SnP₂S₆ (R3, No. 146)
functional: r²SCAN
electronic part of the relative permittivity at the r²SCAN level: 6.22
experimental value: electronic permittivity 6.645 (single crystal, in the basal plane, constant term A)

Ag₂AlBS₄ (I4̄, No. 82)
functional: r²SCAN
electronic part of the relative permittivity at the r²SCAN level: 6.06

lead bromide fluoride (PbBrF) (Pnma, No. 62)
functional: r²SCAN
electronic part of the relative permittivity at the r²SCAN level: 4.63

InGaAl₂Sb₄ (I4̄2m, No. 121)
functional: r²SCAN
electronic part of the relative permittivity at the r²SCAN level: 11.76